Computed values

## Pd3Ag2S (P4132)
PET-OMAD-S (machine-learned potential) results
energy of formation: -0.22 eV per atom

## TiWP (Pmmn)
vdW-DF-cx results
remark: doubtful: it includes the strain energy of another functional's geometry
energy of formation: -0.65 eV per atom

## AgAlSnTe4 (No. 82)
r2SCAN+rVV10 results
remark: doubtful: it includes the strain energy of another functional's geometry
energy of formation: -0.30 eV per atom

## Sc2Mg3Co2 (No. 65)
r2SCAN results
energy of formation: -0.12 eV per atom

## Ba2TiGeO6 (P4/mmm)
SevenNet-0 (machine-learned potential) results
energy of formation: -2.64 eV per atom

## Sr16Cr7W8SbO48 (P1)
r2SCAN+U results
energy of formation: -2.73 eV per atom

## Mg2BN2I (No. 15)
SCAN+rVV10 results
energy of formation: -1.22 eV per atom

## AgAlSn (No. 11)
r2SCAN results
energy of formation: 0.09 eV per atom

## Cr3RhS6 (No. 148)
r2SCAN results
energy of formation: -0.91 eV per atom

## SrAu4In2Al (No. 166)
r2SCAN results
energy of formation: -0.46 eV per atom

## Nb2W3TiC6 (P4mm)
PET-OMat-S (machine-learned potential) results
energy of formation: -0.22 eV per atom

## Au2SnBi (No. 156)
LDA results
remark: doubtful: it includes the strain energy of another functional's geometry
energy of formation: -0.13 eV per atom

## Fr2SnTeS2 (C2/m)
r2SCAN+rVV10 results
energy of formation: -1.02 eV per atom

## scacchite (MnCl2) (R-3m)
HSEsol results
energy of formation: -1.65 eV per atom
lab value: formation enthalpy -481.3 kJ/mol (scacchite, 298.15 K)

## Hf2N2S (No. 71)
PBEsol results
energy of formation: -1.85 eV per atom

## Ti5VAu2 (No. 115)
PBEsol results
energy of formation: -0.37 eV per atom

## Zr6Pd2Zn (No. 139)
r2SCAN results
energy of formation: -0.40 eV per atom

## ZnScZr2 (No. 99)
r2SCAN results
energy of formation: -0.17 eV per atom

## Bi3S3O2 (No. 139)
vdW-DF results
remark: doubtful: it includes the strain energy of another functional's geometry
energy of formation: -0.87 eV per atom

## YAl2 (P63/mmc)
r2SCAN results
energy of formation: -0.56 eV per atom
lab value: YAl2 (Fd-3m): formation enthalpy -160 kJ/mol (at 298 K, by high-temperature Calvet calorimetry)

## Zn3WO5 (No. 143)
r2SCAN results
energy of formation: -1.70 eV per atom

## Ba4CaZn5 (No. 123)
r2SCAN results
energy of formation: -0.17 eV per atom

## La2Sc4Ge3O2 (I4/mmm)
r2SCAN results
energy of formation: -1.83 eV per atom

## Sr4Ag3Zn (No. 25)
r2SCAN results
energy of formation: -0.27 eV per atom